| Crystal | Symmetry | Case | Theory | Remark | Result | measured |
|---|---|---|---|---|---|---|
| RbSH (rubidium bisulfide) | #11 | conduction electrons | r²SCAN + spin-orbit coupling | - | S at carrier concentration 1e+18 cm⁻³ and T = 600 K -470 μV K⁻¹; S at carrier concentration 1e+19 cm⁻³ and T = 600 K -276 μV K⁻¹; S at carrier concentration 1e+20 cm⁻³ and T = 600 K -110 μV K⁻¹ | - |
| HfZn4 | #74 | - | r2SCAN meta-GGA | - | density of states at the Fermi level 0.41 per eV per atom | - |
| Ag2HgBr4 (silver tetrabromomercurate(II)) | #82 | - | PET-OMat-S (machine-learned potential) | - | formation energy -0.53 eV/atom | - |
| ordered In0.4Ga0.6Sb | #160 | - | DFT (PBEsol) | - | formation energy -0.08 eV/atom | - |
| SnCl4·3H2O | #14 | - | r²SCAN + spin-orbit coupling | - | spin splitting of the valence band 0.00 meV; linear-in-k valence-band spin-splitting parameter 0.00 eV Å; magnitude of the conduction-band spin splitting 0.00 meV; linear spin-splitting coefficient of the conduction band 0.00 eV Å | - |
| TiIrRhGa | #119 | - | DFT (PBEsol) | without LO-TO splitting | top zone-centre optical mode 260 cm^-1 | - |
| Hf5Fe4In | #123 | - | r²SCAN + spin-orbit coupling | - | m_L(In) with spins along the a direction -0.002 μB | - |
| ScZr2Te2 | #139 | - | r²SCAN+rVV10 | the magnetic order is undecided | magnetization M 0.11 μB per atom | - |
| NiPd2Te6 | #162 | - | r²SCAN+rVV10 | - | K_0 60 GPa | - |
| InSb3O6(321) surface | #206 | - | r²SCAN+rVV10 | perhaps lowered by a distortion | surface energy γ 0.16 J m-2 | - |
| BiVO4 (bismuth orthovanadate) | #12 | same cell size and shape as InVO4 | r2SCAN meta-GGA | without LO-TO splitting | top zone-centre optical mode 950 cm^-1 | unstrained BiVO4 (monoclinic fergusonite-type (scheelite-derived), C2/c): highest zone-centre phonon = 830 cm⁻¹ (single crystal, 300 K, Raman spectroscopy) |
| amorphous In78Al13Mg9 oxide | - | - | r²SCAN+rVV10 | a learned potential made the glass; this method failed its lab check; its conductivities tend to be low | harmonic (Allen-Feldman) thermal conductivity at 600 K 0.858 W m⁻¹ K⁻¹ | - |